First-principles data

With r²SCAN+D3(BJ), we obtain for C52H62Si2 (P-1) a lattice constant b of 8.103 angstrom, a unit-cell parameter c of 17.95 angstrom, a density of 1.173 g/cm³, a mean nearest-neighbour (NN) spacing of 1.150 angstrom, a distance from silicon to the closest atom in its first coordination shell of 1.826 angstrom and a maximum first-shell bond length around silicon of 1.896 angstrom. When it is measured, a = 7.7, b = 8.246, c = 17.916 Å (single crystal, 123 K, single-crystal X-ray diffraction, on the paper's own axes).